Calculated properties

When Ga4Al4Sb5As3 (space group P3m1) (-1.5% biaxial strain in the (11-20) plane) is calculated with PET-MAD-S 1.6+D3(BJ) (machine-learned potential), the atomic volume is 25.8 A^3/atom.
We ran r²SCAN+rVV10 on Cs₂K₃NaCl₆ (space group C2/m, monoclinic) and found that its atomic volume is 32.7 A^3/atom.
We ran PBEsol on CrRhNi₂ (space group F222, orthorhombic) (-2.4% biaxial strain in the (001) plane) (remark: doubtful: it relaxed to a cell whose proportions differ from the given one's by over 8%) and found that its atomic volume is 11.2 A^3/atom.
We ran r²SCAN+U+rVV10 on Li₄VBr₆F (space group Cm, monoclinic) and found that its atomic volume is 23.3 A^3/atom.
We ran r2SCAN on Au2Sb (space group Cmcm) and found that its atomic volume is 20.8 A^3/atom.
We ran r2SCAN on TaMoPt₄ (space group Pmmm, orthorhombic) and found that its atomic volume is 15.4 A^3/atom.
When Mn2CoIn (space group F-43m) (-1.2% biaxial strain in the (001) plane) is calculated with PET-OMat-S (machine-learned potential), the atomic volume is 14.5 A^3/atom.
We ran vdW-DF2 on FeSi (iron monosilicide) (space group P2₁/c, monoclinic) (+1.6% uniaxial strain along [100]) (remark: doubtful: the cell may not be fully relaxed) and found that its atomic volume is 11.9 A^3/atom.
When ZrWO₄ (space group I4₁/amd, tetragonal) is calculated with r²SCAN+U, the atomic volume is 10.6 A^3/atom.
Measurements on MnB2 (P6/mmm) find a volume of 7.92 Å³/atom (diffraction). When MnB₂ (manganese diboride) (space group Cmmm, orthorhombic) is calculated with r²SCAN+rVV10 (remark: not the ground state), the atomic volume is 7.8 A^3/atom.
Experimentally, CsMnBr3 (P63/mmc) has a volume of 32.76 Å³/atom (diffraction). When CsMnBr3 (space group P63/mmc) is calculated with r²SCAN+D3, the atomic volume is 32.1 A^3/atom.
When KSrSb (space group F-43m) is calculated with PBEsol, the atomic volume is 41.5 A^3/atom.